Computed values

r2SCAN+rVV10 gives RbYHgS3 (P21/m) a density of 4.68 g/cm^3 and a cohesive energy of 3.99 eV atom⁻¹.
DFT (r2SCAN) gives CsNb₃O₁₂SeTe (P6₃, #173) a high-frequency dielectric constant of 4.14, a lowest zone-center optical phonon frequency of 39 cm⁻¹, a max. Gamma-point phonon frequency (incl. LO/TO splitting) of 919 cm⁻¹ and a mean polar phonon frequency of 137 cm⁻¹.
DFT (PBE) gives PtCu₂W (P4/mmm, #123) a density of states N(E) averaged over approximately EF ± 0.2 eV of 1.205 states/eV per atom and a Fermi-surface average of vF of 2.701 10⁵ m/s.
DFT (r2SCAN) gives cubic SnNb₃ an E_f of -0.23 eV atom⁻¹. When NbSn0.3333 (alloy, Pm-3n) is measured, the formation enthalpy is -21.59 kJ/mol (298 K, Knudsen effusion mass spectrometry at high temperature).
PET-OMAD-S (machine-learned potential) predicts that InCuPd₂ (P6̄m2, #187) has a lowest Γ-point phonon frequency excluding acoustic modes (imaginary reported as negative) of 81.52 cm⁻¹.
r2SCAN+U predicts that Fe₈Ge₃O₁₆ (P1, #1) has a calculated lowest direct bandgap of 0.82 eV.
r2SCAN+U+rVV10 predicts that VF₃ (Imma, #74) has an E_f of -3.17 eV atom⁻¹. In experiments on VF3 (R-3c), the formation enthalpy is -1297 kJ/mol, or -3.3606 eV/atom (298.15 K).
DFT (PBE) gives AlRu₂W (Fm3̄m, #225) a density of states N(E) averaged over approximately EF ± 0.2 eV of 1.032 states/eV per atom and a Fermi-surface average of vF of 2.449 10⁵ m/s.
HSE06, with the vacuum from r2SCAN+rVV10 gives Zn₂P₂SeS₅ (001) (P1̄, #2) a surface ionization potential from the HSE06 hybrid functional of 6.46 eV and a depth of the HSE06 conduction band minimum below the vacuum level of 3.39 eV.
DFT (PBEsol) predicts that ZrAl₂PbO₆ (R32, #155) has a calculated bandgap energy of 2.08 eV.
DFT (r2SCAN) gives Fe₂Cu₂Sr₃O₅S₂ (I4/mmm, #139) a density of 5.32 g/cm^3, an E_hull (compound itself excluded from the hull) of -18 meV/atom and a cohesive energy of 5.01 eV atom⁻¹.
DFT (r2SCAN) gives tysonite LaF₃ (P3̄c1, #165) a density of 5.90 g/cm^3. Experimentally, LaF3 (P-3c1) has a density of 5.9 g/cm³ (293 K).
DFT (r2SCAN) predicts that Ni₂GeP₅ (C2/m, #12) has a root mean square Fermi velocity of 3.20 10⁵ m/s.
hybrid DFT (HSE06) gives AlBi₂S₄I (C2/m, #12) a calculated lowest direct bandgap of 2.32 eV.
DD-r2SCANH predicts that Sc₄N₂S₃ (C2/m, #12) has a DD-r2SCANH minimum direct gap minus fundamental gap of 0.03 eV.
r2SCAN+rVV10 gives Al₃BC (P6₃/mmc, #194) an electron effective mass of 0.27 m_e.
DFT (r2SCAN) predicts that 3R-NbS₂ has a calculated bandgap energy of 0.00 eV. Experiment gives NbS2 (P63/mmc) a band gap of 0 eV (a metal, no gap).
r2SCAN+rVV10 predicts that NaAgThS3 (C2/m) has an E_f of -1.51 eV atom⁻¹.
HSE06+D3 predicts that HgBr₂ (I4̄2d, #122) has a net magnetization of 0.00 μ_B/atom.
r2SCAN+rVV10 predicts that Mn₃Ni₂Li₃O₈ (R3̄, #148) has an E_f of -1.95 eV atom⁻¹.
r2SCAN+rVV10 gives CdAgLuSe₃ (Imm2, #44) a static dielectric constant of 25.0.
optB86b-vdW gives BiTl₅O₄ (C2/m, #12) a density of 10.15 g/cm^3, an E_hull (compound itself excluded from the hull) of 79 meV/atom and a total DOS at the Fermi energy of 0.07 per eV per atom.
DFT (r2SCAN) predicts that AuPdCa (Pnma, #62) has a spectral width of the hyperbolic region of 0.00 eV, a chroma √(a*² + b*²) of 7, a lightness index L* of 75, a redness (a*) of 2, a colour coordinate b* of 7 and a smallest principal value of ħω_p of 3.71 eV.
DFT (r2SCAN) predicts that K3NbO4 (Pmn21) has a calculated bandgap energy of 4.25 eV.